First-principles data

| crystal | symmetry | system | theory | remark | net moment [μB per atom] | experiment |
|---|---|---|---|---|---|---|
| MgNiSiO4 | Imma, #74 | - | r²SCAN+U | - | 0.00 | - |
| TlPaOBr4 | C2/m, #12 | - | r²SCAN+rVV10 | - | 0.00 | - |
| Sc3Al3Ge2Si | P-62m, #189 | - | PBEsol | - | 0.00 | - |
| scandium aluminate | R-3, #148 | - | PBE | - | 0.00 | - |
| RbZnP | P63/mmc, #194 | - | LAK | - | 0.00 | - |
| RaAg | Pm-3m, #221 | - | r2SCAN | - | 0.00 | - |
| tetragonal Mn2Sb | P4/nmm | - | r²SCAN+rVV10 | the magnetic order is undecided | 0.31 | saturation moment per atom 0.553 μB (polycrystal, SQUID magnetometry) |
| AgZnPO4 | I-4 | - | r2SCAN | - | 0.00 | - |
| Mn(SeO3)2 | P21/c | - | r²SCAN+U | - | 0.33 | - |
| Tl2HfF6 | P-3m1, #164 | - | r2SCAN | - | 0.00 | - |
| NdSF | P4/nmm, #129 | - | PBE | 4f moments left out | 0.00 | - |
| InNb2CS2 | P-3m1 | - | r²SCAN+rVV10 | - | 0.00 | - |
| Lu4O5F2 | R-3m, #166 | - | HSE06 | - | 0.00 | - |
| SrNiAsH2 | P-6m2, #187 | - | r2SCAN | - | 0.00 | - |
| Cr2SbAsO6 | P-3 | - | r2SCAN | - | 0.00 | - |
| Nb2Ni7Si5 | I4/mmm, #139 | - | r2SCAN | - | 0.00 | - |
| BaSrNH | P21/m, #11 | - | r²SCAN+rVV10 | - | 0.00 | - |
| MnGaN2 | Pna21, #33 | - | r2SCAN | - | 0.00 | - |
| NaNiTe2 | C2/c, #15 | - | WC | - | 0.08 | - |
| La7Lu | P63/mmc, #194 | - | r²SCAN+rVV10 | - | 0.00 | - |
| CoNi3Al4 | Im-3m | - | revTPSS | - | 0.14 | - |
| Tl2CuF4 | C2/m, #12 | - | r2SCAN | - | 0.00 | - |
| HfNi2 | Fd-3m | on the lattice of YNi2 | PBEsol | - | 0.00 | - |
| CuZn2BS4 | I-42m, #121 | - | HSEsol | - | 0.00 | - |
| TiCuSiAs | P4/nmm, #129 | - | r2SCAN | - | 0.00 | - |
| BaSiAs2 | C2/m | - | r2SCAN | - | 0.00 | - |
| WMo2Te6 | P-6m2, #187 | - | r²SCAN+D4 | - | 0.00 | - |
| Zr2NH | P3m1, #156 | - | PBE | - | 0.00 | - |
| Th2HfTe7 | P21/m, #11 | - | r²SCAN+rVV10 | - | 0.00 | - |
| GdAu2Cd | Fm-3m, #225 | - | r2SCAN | - | 1.84 | - |
| CsRhF4 | C2/c | - | r2SCAN | - | 0.00 | - |
| Ba2CePdO6 | Fm-3m, #225 | - | r2SCAN | - | 0.00 | - |